DFT results

Li6Cu4Be5Sn4SiS20 in I-4, Ni_Cu / the study of a defect (r²SCAN, against HSE06's band edges) / defect formation energy E_f (EF at midgap, most favorable chemical potentials) 0.86 eV
BaIn2Te4 in Cccm / r²SCAN+rVV10 / per-atom electron population of the occupied Ba(5p) states 6.0 / normalized first moment of the occupied Ba 5p projected density of states about the VBM -12.90 eV / per-atom electron population of the occupied In(5s) states 1.1 / normalized first moment of the occupied In 5s projected density of states about the VBM -5.47 eV / per-atom electron population of the occupied In(5p) states 1.7 / per-atom electron population of the occupied Te(5s) states 1.8
β-Si3N4 in P63/m, Ge_Si–O_N center / HSE06 (remark: the host may rearrange around Ge_Si–O_N(-3); some electrons of Ge_Si–O_N(-3) may be the host's own; the host may rearrange around O_N(-3); some electrons of O_N(-3) may be the host's own) / E_bind (energy released on pairing) for Fermi energy at the conduction band edge -0.96 eV
D0a Cu3Al / r²SCAN / phonon cutoff energy 39 meV
BeCdSn2As4 in I-4 / r²SCAN+rVV10 / axial strain εa (%) at a volume strain of 1% 0.35 / percent expansion of the c axis for 1% volume expansion 0.30
BiSb3Se6 in Pm / PET-OMat-S+D3(BJ) (machine-learned potential) / average volume per atom 27 Å³ per atom
C6H16Cu2F4N2O6P2 in P21/c / HSE06 / calculated bandgap 4.6 eV
B8 BaO, -2% biaxial strain parallel to (10-10) / B3PW91 / calculated bandgap 4.2 eV [lab value: unstrained BaO (Fm-3m): band gap 3.95 eV]